Simulation summary

1. Zr4AlAs(101) slab in P4/mcc, #124, 8.4 Å thin film: DFT-PBEsol mean density of states in a window of roughly ±0.2 eV centred on EF 0.924 states/eV per atom
2. CeCoGe3 in I4mm, #107, +1% [100] uniaxial strain, lateral dimensions fixed: r2SCAN+SOC mean density of states in a window of roughly ±0.2 eV centred on EF 1.230 states/eV per atom, strain-induced change in total energy 1.133 meV atom⁻¹, axial stress under uniaxial loading (tensile positive) 1.871 GPa
3. FeCoPt2(110) slab in Pmmm, #47, 8.7 Å thin film: DFT-PBEsol mean density of states in a window of roughly ±0.2 eV centred on EF 0.990 states/eV per atom, spin polarization near EF -57.64 %, highest spin magnetic moment among all atomic sites 3.013 μB
4. LaYBC2(100) slab in I4mm, #107, 5.6 Å thin film: WC mean density of states in a window of roughly ±0.2 eV centred on EF 0.663 states/eV per atom
5. CuAuSn8 in C222, #21: DFT-HSE06 mean density of states in a window of roughly ±0.2 eV centred on EF 0.402 states/eV per atom
6. MgGa2 in P-62m, #189: DFT-HSE06 mean density of states in a window of roughly ±0.2 eV centred on EF 0.383 states/eV per atom
7. Hg3Zn2Al in Cmmm, #65: DFT-PBEsol mean density of states in a window of roughly ±0.2 eV centred on EF 0.293 states/eV per atom
8. ZnAuSb in P63mc: DFT-PBEsol mean density of states in a window of roughly ±0.2 eV centred on EF 0.382 states/eV per atom
9. V2AuAl in I4/mmm, #139: vdW-DF3-opt1 mean density of states in a window of roughly ±0.2 eV centred on EF 0.733 states/eV per atom
10. CaPdAlSi2 in I-4m2, #119: HSE12s mean density of states in a window of roughly ±0.2 eV centred on EF 0.179 states/eV per atom
11. double perovskite barium iron molybdenum oxide: WC mean density of states in a window of roughly ±0.2 eV centred on EF 0.188 states/eV per atom, spin polarization near EF -99.99 %, highest spin magnetic moment among all atomic sites 3.677 μB; vs experimental value: ordered moment 4.1 μB (for Fe, 10 K, neutron powder diffraction)
12. Ba2AgCu in R3m, -3% biaxial strain in the (11-20) plane, other dimensions held: PBEsol+D3(BJ) mean density of states in a window of roughly ±0.2 eV centred on EF 0.673 states/eV per atom, average electron speed at the Fermi level 3.703 10⁵ m/s